First-principles data

According to HSE06, NdPaC2 (space group P2/m) has a mass per unit volume of 9.27 g/cc and an energy relative to the most stable decomposition products of 1 meV atom⁻¹. At the HSE12 level, CdZn$_{3}$Se$_{2}$STe (space group Cm, #8) shows a computed bandgap of 2.1 eV. According to r²SCAN, TlAgZrF$_{6}$ (space group P312, #149) has an electron band mass of 0.79 m_0. At the HSE06 level, CsAgIn$_{2}$Cl$_{8}$ (space group R$\bar{3}$, #148) shows a computed bandgap of 3.9 eV. According to r²SCAN, Sr$_{5}$MnN$_{5}$ (space group C2/m, #12) has a B$_{0}$ of 48 GPa. According to SCAN0, a neutral O vacancy (site 3 of 3) in Fe$_{2}$P$_{2}$O$_{7}$ (space group C2/m, #12) (33-atom host supercell) (remark: doubtful: the run may have ended in a false, metastable or unconverged electronic or spin state) has a computed maximum gap around the Fermi energy of 4.472 eV, a computed electronic gap between occupied and empty levels of 4.472 eV and a largest atomic spin magnetic moment of 3.732 Bohr magnetons. According to r²SCAN with HSE06 band edges, substitutional S on the F site in La$_{3}$Mo$_{4}$O$_{16}$F (space group P$\bar{1}$, #2) (optimal growth conditions for forming the defect) (remark: further charges may be stable) has an energy of formation for net charge +3 with the electron chemical potential at the VBM of -5.84 eV, an energy of formation for net charge +2 with the electron chemical potential at the VBM of -2.88 eV, an energy of formation for net charge +1 with the electron chemical potential at the VBM of -0.58 eV, an energy of formation for net charge 0 with the electron chemical potential at the VBM of 2.74 eV and an energy of formation for net charge -1 with the electron chemical potential at the VBM of 5.63 eV. At the r²SCAN level, Sr$_{3}$BiRhO$_{6}$ (space group R$\bar{3}$c, #167) (temp. 300 K) shows a size of cubic forces relative to harmonic forces in per cent for classical thermal motion of 15, a 100 × τ$_{4ph}$⁻¹/τ$_{total}$⁻¹ for heat-carrying modes of 4 and a wave-like tunneling share of κ$_{L}$ in percent of 12. Measurements on Ca2CdAs2 (Cmc21) find a volume of 25.44 Å³/atom (296 K, diffraction). At the r²SCAN level, Ca$_{2}$CdAs$_{2}$ (space group Cmc2$_{1}$, #36) shows an average volume per atom of 25 A^3/atom. At the r²SCAN level, CaNiPtGe2 (space group I-4m2) shows an ε$_{2}$^inter(3 eV) of 11 and an ε$_{2}$^inter(5 eV) of 7.0. According to r²SCAN, Y$_{2}$Pd$_{2}$Sn (space group P4/mbm, #127) has a maximum ρλ over the transport axes of 21.5 ×10⁻¹⁶ Ω m². At the r²SCAN level, Ta2Co3 (space group Fdd2) shows a width of the hyperbolic region of 0.00 eV and an average interband ε₂ between 800 and 2500 nm of 60. According to PBEsol, NiPdAg$_{4}$ (space group Pmmm, #47) has a min. optical phonon freq. at Γ (imag. as negative) of 57.93 cm-1. At the r²SCAN level, Rb$_{2}$KScF$_{6}$ (space group I4/m, #87) shows a rubidium electric field gradient (V$_{zz}$) of -3.92 ×10²¹ V/m², a η of the EFG at Rb of 0.00, a size of the Rb NMR quadrupolar coupling C$_{Q}$ of 12.6 MHz, a highest pure quadrupole resonance frequency of rubidium of 6.32 MHz, a potassium electric field gradient (V$_{zz}$) of 0.142 ×10²¹ V/m² and a η of the EFG at K of 0.00. According to r²SCAN+U, Mg$_{2}$FeTeO$_{6}$ (space group P1, #1) has a hole effective mass at 15° from the normal to the ac plane of 30 m_0. At the r²SCAN+U level, KBe2MoF8 (space group R-3) shows a VB effective density of states at 300 K of 9.6e+20 cm^-3, an energy separation to the next valence band of the same spin of 0.19 eV and a magnitude of the VBM offset between spin channels of 1.79 eV.